The first ionization energy is 6.76 eV for Nb and 5.47 eV for Pr.